Q: What does r2SCAN give for Rb2TaNbO6 (Imm2, No. 44)?
A: The calculated band gap is 2.76 eV.

Q: What does HSE06 give for Rb3BP2 (C2/c)?
A: The calculated band gap is 2.43 eV.

Task: estimate the HSE06 result for strontium disulfide (C2/c, No. 15).
Answer: calculated band gap 2.48 eV
When SrS2 (C2/c) is measured, the band gap is 2.47 eV (nanostructure, diffuse reflectance).

Q: What does r2SCAN+SOC give for a (101) slab of NbW5Mo4 (P4/mmm, No. 123) (film thickness 12.4 Å)?
A: The calculated band gap is 0.00 eV.